Calculated properties

Calculations on monoclinic LiO₂ (No. 14) with r2SCAN meta-GGA yield an atomic volume of 10 Å3/atom. Experimentally, LiO2 (Fm-3m) has a volume of 8.59 Å³/atom (diffraction).